## orthorhombic Pt<sub>2</sub>CuAl (space group Pmmm)
HSE06 results
wavenumber of the lowest-lying optical phonon at the Brillouin zone centre (negative if imaginary): 89.40 cm^-1

## monoclinic CeTm<sub>3</sub>S<sub>6</sub> (space group P2<sub>1</sub>/m)
r2SCAN results
remark: One compound that might be among its lowest competing phases, CeTmS3 (from the Materials Project, space group Pnma, with 60 atoms in its primitive cell), went uncalculated, so the energy above the hull may be too low
energy above hull (E<sub>hull</sub>): 0.0 meV per atom

## CaGaO(BO3) (space group Ccc2)
r2SCAN results
percent a-axis strain at 1% volumetric strain: 0.46
relative change in lattice constant b (%) for a volume expansion of 1%: 0.30
percentage change in lattice constant c for a volume change of 1%: 0.24

## tetragonal HgCdZn<sub>6</sub>Se<sub>8</sub> (space group P-42m)
PBEsol results
conduction-band effective mass: 0.07 m_e

## CdZn4Se4S (space group Imm2)
r2SCAN results
rms displacement u<sub>rms</sub> of Se along [100] at T = 298 K: 0.097 Å
r.m.s. amplitude of vibration of selenium parallel to the b axis at 298 K: 0.100 Å
Se c-axis RMS displacement at 298 K: 0.099 Å
rms displacement u<sub>rms</sub> of S along [100] at T = 298 K: 0.107 Å
r.m.s. amplitude of vibration of sulfur parallel to the b axis at 298 K: 0.097 Å
S c-axis RMS displacement at 298 K: 0.106 Å

## xenotime-type lutetium arsenate(1 0 0) surface, top layer O, then LuAsO<sub>2</sub>
r2SCAN results
offset of occupied surface levels above the VB edge: 0.48 eV
isotropic surface stress f (tensile positive): 1.8 N/m

## orthorhombic YPdGa<sub>4</sub> (space group Cmcm)
r2SCAN results
B<sub>0</sub>: 95 GPa

## orthorhombic Ba<sub>3</sub>Pd<sub>2</sub>Au<sub>3</sub> (space group Cmcm)
r2SCAN results
bulk resistivity times mean free path along the axis where the product is largest: 67.2 ×10⁻¹⁶ Ω m²

## orthorhombic IrPtCuAl (space group Pmmm)
PBEsol results
polycrystalline transverse sound velocity: 2.275 km s⁻¹
θ<sub>D</sub> from elastic constants: 321.6 K

## tetragonal LuPuO<sub>4</sub> (space group P4/mmm)
r2SCAN+U results
J<sub>s</sub>: 0.48 T

## tetragonal SrCrSi<sub>4</sub>O<sub>10</sub> (space group P4/ncc)
r2SCAN+U results
mean Sr Bader volume: 17.0 Å³
mean Cr Bader volume: 15.8 Å³
mean Si Bader volume: 2.7 Å³
mean O Bader volume: 17.3 Å³

## P21/m HfTe3(001) on Fm-3m NaCl(100)
r2SCAN+rVV10 with HSE06 band edges results
remark: this method failed a lab check: a barrier's change between two metals on one substrate
n-type barrier height: 4.15 eV
p-type barrier height: 2.54 eV

## tetragonal SrMgAgSn<sub>2</sub> (space group I-4m2)
PBEsol+D3(BJ) results
V/N: 24.5 A^3/atom

## rhombohedral Li<sub>4</sub>Tm<sub>3</sub>ScSe<sub>8</sub> (space group R-3m)
r2SCAN results
conduction-band effective mass: 0.64 m_e

## half-Heusler ScPdBi (space group F-43m), at 600 K
r2SCAN results
frequency at 50% cumulative lattice thermal conductivity for 100 nm grains: 53 cm^-1
frequency at 90% cumulative lattice thermal conductivity for 100 nm grains: 93 cm^-1

## orthorhombic CoAu<sub>5</sub> (space group Cmmm)
EAM (force field) results
remark: not the ground state
Hill-averaged shear modulus G<sub>H</sub>: 36.18 GPa
E<sub>Hill</sub>: 101.6 GPa
isotropic Poisson ratio (VRH): 0.404
longitudinal sound velocity v<sub>l</sub> (polycrystalline): 3.524 km s⁻¹
polycrystalline transverse sound velocity: 1.415 km s⁻¹
θ<sub>D</sub> from elastic constants: 189.4 K

## tetragonal Hf<sub>2</sub>Pt<sub>9</sub>Ga (space group P4/mmm), neutral Pt vacancy (V<sub>Pt</sub>) (site 2 of 4), 24-atom cell, from the pure elements
rMS-RPBEl results
remark: doubtful: it includes the strain energy of another functional's geometry
formation energy: 2.32 eV

## tetragonal neodymium oxyhydride (space group P4/nmm), at 600 K
r2SCAN results
phonon thermal conductivity in the a direction inside one 100 nm grain: 4.3 W m⁻¹ K⁻¹
lattice thermal conductivity κ<sub>L</sub> of an individual 100 nm crystallite along the b axis: 4.3 W m⁻¹ K⁻¹
lattice thermal conductivity κ<sub>L</sub> of an individual 100 nm crystallite along the c axis: 3.4 W m⁻¹ K⁻¹

## beta-Ga2O3 (space group C2/m), Hf on Ga's site next to In on Ga's site
HSE06 results
M<sub>tot</sub> (q = +1): 0 Bohr magnetons

## Tl4TeO5 (space group P-1)
r2SCAN results
mean Tl Bader volume: 27.2 Å³
mean Te Bader volume: 9.0 Å³
mean O Bader volume: 13.9 Å³

## BaSm2CoO5 (space group Immm), (100) surface, ending in BaSm2CoO5 over BaSm2CoO5
r2SCAN+U results
displacement of surface samarium atoms away from the middle of the slab: -0.11 Å
displacement of surface cobalt atoms away from the middle of the slab: 0.01 Å
displacement of surface barium atoms away from the middle of the slab: -0.39 Å

## tetragonal CaRh<sub>2</sub>Ga<sub>2</sub>B (space group P4/mmm)
r2SCAN results
EFG tensor eigenvalue V<sub>zz</sub> for Ca: -0.99 ×10²¹ V/m²
quadrupole asymmetry parameter for calcium: 0.00
magnitude of C<sub>Q</sub>(Ca): 0.977 MHz
highest nuclear quadrupole resonance frequency of calcium: 0.209 MHz
EFG tensor eigenvalue V<sub>zz</sub> for Rh: 5.77 ×10²¹ V/m²
quadrupole asymmetry parameter for rhodium: 0.15

## orthorhombic NiPtS<sub>2</sub> (space group Pmna)
r2SCAN+rVV10 results
mass per unit volume: 7.81 g/cm^3
energy relative to the most stable decomposition products: 31 meV per atom
cohesive energy: 4.78 eV atom⁻¹

## CaNa2I4 (space group C2/m)
r2SCAN results
remark: doubtful
conduction-band effective mass: 0.84 m_e